At the r²SCAN level, Cu2Zn (Cmcm) shows a bulk modulus K of 144 GPa.
According to r²SCAN, monoclinic Cu₂B₂TeSe₃(101̄) surface (P2₁, monoclinic) (remark: perhaps lowered by a distortion) has a surface energy γ of 0.36 J m-2.
According to r²SCAN, monoclinic Mg₂Ag₃Zn₂ (C2/m, monoclinic) has a L* value of 86, a redness (a*) of -1, a CIE 1976 b* coordinate of -4 and a chroma (C*ab) of 4.
At the r2SCAN+rVV10 level, monoclinic NaIn₅Br₆ (C2/m, monoclinic) shows a convex hull distance ΔE_hull of 50 meV/atom, an energy of cohesion of 2.81 eV per atom and a density of 4.75 g/cm³.
According to r²SCAN, monoclinic Pd₈InAl₂ (C2/m, monoclinic) has a density of electronic states at εF of 0.35 per eV per atom.
At the r2SCAN+rVV10 level, I41/amd MoB(001) on F-43m NdPdBi(100) shows a smallest cross-interface atomic separation of 2.17 angstrom and an interface dipole (ID) of 0.99 eV.
According to r2SCAN+U, rhombohedral iron(III) selenate (R3̄, rhombohedral) has a Fe root mean square displacement (1D RMSD) at 0 K of 0.042 angstrom, a Se root mean square displacement (1D RMSD) at 0 K of 0.036 angstrom and an O root mean square displacement (1D RMSD) at 0 K of 0.065 angstrom.
When C10H8CdClN3S (P-1) is measured, the volume is 12.03 Å³/atom (293 K, diffraction). According to r2SCAN+rVV10, C10H8CdClN3S (P-1) has an atomic volume of 11.5 A^3/atom.
At the r²SCAN level, hexagonal ErPdAl shows a phonon energy at which the cumulative resistivity at 77 K reaches 50% of its total of 10 meV.
According to r2SCAN+rVV10, K2SnSeS (P21/m) has a formation energy from the elements of -1.03 eV per atom.
At the r²SCAN level, orthorhombic Sc₂ZrRh₃ (Cmmm, orthorhombic) shows a wavelength of the reflectance dip of 450 nm and a reflectivity at the dip of 32 %.
According to r²SCAN, Y2RuZn2 (Immm) has an average net Bader charge per Y atom of 1.50 e, an average net Bader charge per Ru atom of -1.70 e and an average net Bader charge per Zn atom of -0.65 e.